Formula & Space group & System & experiment & Theory & Remark & Result \\
\hline
Cr2Mn3Ga & P4/mmm & - & - & r2SCAN & - & largest atomic moment 3.77 μB; magnetisation 0.66 T; size of the spin polarisation at Fermi level 14 % \\
junction between Pb0.5Ba0.5SnO3 and SrTi0.25Zr0.75O3, strained to BaTiO3 (001) & - & - & - & a dielectric-dependent hybrid with spin–orbit coupling & this method failed a lab check: barrier for electrons & electron barrier from the first layer into the second 1.16 eV \\
Sr2Pd4GeP3 & P-4m2 & - & - & r2SCAN & - & field gradient Vzz (Sr) 1.47 ×10²¹ V/m²; field gradient's asymmetry (Sr) 1; quadrupole coupling size (Sr) 10.8 MHz; highest NQR line (Sr) 1.65 MHz; field gradient Vzz (Ge) -13.6 ×10²¹ V/m²; field gradient's asymmetry (Ge) 0.00 \\
Ba2CaAmO6 & P21/c & - & - & r2SCAN & - & site moments (Am) 3.20 μB \\
NiMn2(PO4)3 & C2 & - & - & r2SCAN+U & elastically unstable & elastic constant (C46) 43.8 GPa \\
K6Ti2O7 & P21/c & - & - & r2SCAN & - & mean electron effective mass 0.61 m_e \\
shannonite (Pb2O(CO3)) & - & - & - & r2SCAN & - & shear modulus 15.8 GPa; Young's modulus 38.4 GPa; Poisson ratio 0.21; density 7.23 g/cm³; hydrostatic bulk modulus 16.5 GPa; universal anisotropy index 1.5 \\
CoNi5Zn4 & P4/mmm & - & - & r2SCAN & - & plasma frequency 5.55 eV; rms Fermi velocity 5.71 ×10⁵ m/s; resistivity times mean free path 10.7 ×10⁻¹⁶ Ω m²; lowest plasma frequency 5.18 eV; highest plasma frequency 6.20 eV; resistivity times mean free path along best axis 10.6 ×10⁻¹⁶ Ω m² \\
Sc6RhPd2 & Immm & - & - & r2SCAN & - & volume 20 Å³/atom \\
EuPd2Sb2 & P4/nmm & (101) surface, top layer half a plane of Eu, then PdSb & - & r2SCAN & - & moment within spheres of topmost atoms (Eu) 6.88 μB \\
C24H40O2 & P-1 & - & - & r2SCAN+rVV10 shifted to the HSE06 gap & - & onset of direct absorption at 1 per μm 5.42 eV; calculated onset above band gap 0.00 eV; onset of direct absorption at 10 per μm 5.42 eV; direct absorption at 589 nm 0.00 per μm; efficiency of an ideal solar cell 0.5 μm thick by direct absorption 0.0 % \\
Er3Al2 & P42/mnm & - & - & r2SCAN & - & formation energy -0.4 eV/atom \\
LiAg6Al & P4/mmm & - & - & PBEsol & - & bulk modulus 103 GPa \\
CaYMo2O8 & I-4 & - & - & r2SCAN+U & - & volume 13 Å³/atom \\
Ge3Se4O2 & P1 & under biaxial strain of -2.4% in the (010) plane & - & r2SCAN & - & calculated band gap 1.7 eV \\
Sr-hardystonite (Sr2ZnSi2O7) & - & aluminum dopant on a silicon site, at the chemical potential limit most favorable to the defect & - & r2SCAN with HSE06 band edges & further charges may be stable & formation energy with Fermi level in mid gap 0.28 eV \\
Sr2Au2In & C2/c & - & - & r2SCAN & - & colour CIELAB (L*) 84; colour CIELAB (a*) 2; colour CIELAB (b*) 5; colour CIELAB (C*) 5 \\
KPH2S2 & C2/c & - & - & r2SCAN & without LO-TO splitting & highest zone-center phonon frequency 2382 cm-1 \\
LiCdCl3 & P21/m & - & - & r2SCAN & - & density 3.14 g/cm³; energy above competing phases 11 meV/atom; cohesive energy 2.95 eV/atom \\
KInSe2 & C2/c & - & volume = 31.17 Å³/atom (diffraction) & r2SCAN+rVV10 & - & volume 31 Å³/atom \\
K3W2Cl9 & P63/m & - & - & r2SCAN+U+rVV10 & - & density 3.80 g/cm³ \\
ordered Ga0.2Al0.8P0.4As0.6 & I-4m2 & -0.75% [110] uniaxial strain & - & r2SCAN & - & volume 22 Å³/atom \\
ThNI & P4/nmm & holes in the valence band & - & HSE06 with spin–orbit coupling & - & highest power factor over relaxation time (300 K) 6.1 ×10¹⁰ W/(m K² s); highest power factor over relaxation time (600 K) 22 ×10¹⁰ W/(m K² s); highest power factor over relaxation time (900 K) 39 ×10¹⁰ W/(m K² s) \\
GaSBr & Pca21 & - & - & r2SCAN+rVV10 & - & energy above hull 0.0 meV/atom; cohesive energy 3.41 eV/atom; density 3.87 g/cm³ \\
Ba4N2HCl & R-3m & - & - & r2SCAN+rVV10 & - & elastic constant (C11) 71.6 GPa; elastic constant (C12) 27.8 GPa; elastic constant (C13) 25.9 GPa; elastic constant (C33) 66.3 GPa; elastic constant (C44) 23.1 GPa; elastic constant (C14) -8.1 GPa \\
CsYZnTe3 & Cmcm & at T = 300 K & - & r2SCAN+rVV10 & - & median speed (heat carriers along the worst direction) 0.76 km/s; median lifetime (heat carriers along the worst direction) 12 ps \\
non-crystalline Ge31Se63Te6 & - & - & - & r2SCAN with HSE06's shift & a learned potential made the glass & refractive index at 1550 nm 2.588 \\
FeNi2Al3 & P4/mmm & - & - & r2SCAN & - & field gradient Vzz (Fe) 2.67 ×10²¹ V/m²; field gradient's asymmetry (Fe) 0.00; field gradient Vzz (Ni) -0.24 ×10²¹ V/m²; field gradient's asymmetry (Ni) 0.00; quadrupole coupling size (Ni) 0.930 MHz; highest NQR line (Ni) 0.465 MHz \\
ordered Mo0.5W0.5SSe & Cm & - & - & PET-MAD-S 1.6+D3(BJ) (machine-learned potential) & - & volume 19 Å³/atom \\
SmRh2B2C & I4/mmm & (112) surface, top layer B, then SmRh2C & - & r2SCAN & - & outer atoms move out from slab middle (B) -0.38 Å \\
CaCrTi(PO4)3 & R3c & - & - & r2SCAN+U and HSE06 & - & largest longitudinal e 0.16 C/m²; largest longitudinal d 0.8 pC/N; largest shear d 1.5 pC/N; size of hydrostatic d 0.9 pC/N; largest longitudinal g 9.1 mV m/N; largest thickness coupling k2 0.1 % \\
Y2(CO3)3 & I213 & nitrogen dopant on an oxygen site, 24c (0.0, 0.37, 0.27) & - & HSE06 & - & transition level above valence band (0/-1) 3.12 eV; transition level below conduction band (0/-1) 4.61 eV \\